DFT results

r2SCAN meta-GGA gives LaHg2 (P6/mmm) a magnetic moment per atom of 0.08 μ_B/atom.
r2SCAN meta-GGA gives NiRh4In5 (P4/mmm) a calculated energy band gap of 0.00 eV.
r2SCAN + SOC gives MnPd4In3 (P4/mmm) a MAE density of -0.082 MJ/m³, an E_MCA of -0.069 meV per magnetic atom and a spin magnetization μ₀M of 0.37 T.
r2SCAN shifted to the HSE06 gap predicts that RuAsTe (P21) has a calculated energy difference ΔE (absorption onset minus band gap) of 0.22 eV, an optical absorption edge at 10 μm⁻¹ (direct transitions only) of 1.79 eV, an α_dir(589 nm) of 21 per μm and a limiting efficiency of a 0.5-micrometre-thick solar cell based on the direct absorption spectrum of 24.6 %.
PBEsol+DMFT predicts that SrCaPd2O6 (Amm2) has a maximum dynamically screened moment of a d shell in the paramagnetic state of 0.021 μB and a maximum equal-time d-shell moment of 1.117 μB.
HSE06 hybrid DFT gives a random alloy of Hf0.371Zr0.629S2 (P-3m1) a calculated SOC-corrected band gap of 1.72 eV, a calculated minimum direct band gap over the sampled k-points of 2.59 eV and a calculated band gap bowing parameter of 0.10 eV.
r2SCAN meta-GGA gives monoclinic sodium trihydrogen selenite (001) (P2_1/c, monoclinic) (terminated by O over HSe, from the bulk band edges) a valence band maximum below the vacuum level of 6.60 eV.
r2SCAN meta-GGA predicts that monoclinic intermetallic Fe4NiIr2 (C2/c, monoclinic) has a magnetic moment per atom of 0.00 μ_B/atom.
r2SCAN meta-GGA predicts that tetragonal hafnium aluminum phosphide (Hf4AlP) (I422, tetragonal) has a principal EFG component Vzz at the Hf site of -15.7 ×10²¹ V/m², an EFG asymmetry parameter η at the Hf site of 0.66, a modulus of the hafnium nuclear quadrupole coupling e²Qq/h of 1277 MHz, a maximum hafnium nuclear quadrupole resonance (NQR) frequency of 261 MHz, a principal EFG component Vzz at the Al site of 4.77 ×10²¹ V/m² and an EFG asymmetry parameter η at the Al site of 0.00.
HISS predicts that monoclinic calcium manganese aluminum oxide (Ca2MnAlO5) (Cm, monoclinic) has a largest local spin magnetic moment μ_spin of 3.496 μB.
HSE06+BSE gives PbCl2 (P21/m) a lowest direct exciton binding energy of 0.585 eV and an index of refraction at 589 nm (excitons included) of 2.378. In experiments on PbCl2 (Pnma), the refractive index is 2.22 (at 589 nm).
DFT (PBEsol) gives monoclinic Ti3CN2 (Cm, monoclinic) a lowest zone-center optical phonon frequency (negative if imaginary) of 163.5 cm-1.
DFT (PBEsol) gives RbAgH2Br4 (I222) a bulk elastic modulus of 12 GPa.
PET-MAD-S 1.6 (machine-learned potential) predicts that orthorhombic ordered Cd0.8Mg0.2Te (Imm2, orthorhombic) has an average volume per atom of 34.9 Å3/atom.
DFT (PBEsol) predicts that tetragonal beryllium mercury selenide (BeHg4Se5) (I-4, tetragonal) (+1% biaxial strain in the (001) plane) (remark: without LO-TO splitting) has an ω_max(Γ) of 444 cm-1.
r2SCAN+rVV10 with HSE06 band edges gives a vertical SrFI/WTeS heterostructure of monolayers (remark: this method failed a lab check: barrier for holes) a VBO (bottom layer − the top layer) of 1.19 eV.
r2SCAN meta-GGA gives hexagonal cobalt silicide (Co5Si3) (P6_3/mcm, hexagonal) a bulk elastic modulus of 197 GPa.
optB86b-vdW gives trigonal silicon phosphide (P-3m1, trigonal) an average volume per atom of 20.5 Å3/atom. In experiments on SiP (Cmc21), the volume is 20.64 Å³/atom (293 K, diffraction).
DFT-LDA gives 2H-CuAlO2 (P63/mmc) an average volume per atom of 9.6 Å3/atom. When it is measured, the volume is 9.99 Å³/atom (diffraction).
r2SCAN+rVV10 predicts that amorphous 50Sc2O3–50Y2O3 (mol%) (remark: a learned potential made the glass; this method failed its lab check; its conductivities tend to be low) has a kAF (T = 300 K) of 1.03 W/(m·K) and a 300 K thermal diffusivity of 0.424 mm²/s.
r2SCAN + SOC predicts that PtAu2F6 (P21/c) (remark: The undoped crystal's own electrons and holes change the coefficient by 10 μV/K or more up to 10¹⁹ per cm³ at 600 K and up to 10²⁰ at 900 K, and the second set's often at heavier doping and lower temperature too. Those values hang on the gap, and on giving electrons and holes the same relaxation time. r2SCAN usually makes a gap too narrow. HSE06 gives these bands a gap of 1.52 eV) has an intrinsic thermopower along the most conductive direction at 300 K of 255 uV/K, an intrinsic thermopower along the most conductive direction at 600 K of 173 uV/K, an intrinsic thermopower along the most conductive direction at 900 K of 149 uV/K, a S (undoped, second-best conducting axis, 300 K) of -516 uV/K, a S (undoped, second-best conducting axis, 600 K) of -489 uV/K and a S (undoped, second-best conducting axis, 900 K) of -407 uV/K.
HSE06 hybrid DFT gives cubic rubidium potassium manganese hydride (RbK2MnH6) (Fm-3m, cubic) a calculated energy band gap of 2.37 eV.
Boltzmann equation in r2SCAN predicts that tetragonal zirconium telluride (ZrTe4) (P4/mcc, tetragonal) (remark: without scattering by electrons; metallic, and in good metals electrons carry most of the heat; the lattice part leaves out scattering by electrons, so may be too high) has a r²SCAN Wiedemann-Franz electronic thermal conductivity κel at 300 K of 8.10 W/(m·K), a lattice thermal conductivity anisotropy ratio κ_max/κ_min at 300 K (BTE, r2SCAN) of 1.62, a worst-direction phonon thermal conductivity kph at 300 K (Boltzmann transport, r2SCAN) of 3.28 W/(m·K) and an isotropic average of the lattice thermal conductivity at 300 K at the r2SCAN level of 3.95 W/(m·K).
r2SCAN+rVV10 gives CsTiSe2 (C2/c) a hull distance of 12 meV per atom, a cohesive energy per atom of 4.24 eV per atom and a crystallographic density Dx of 4.09 g/cm3.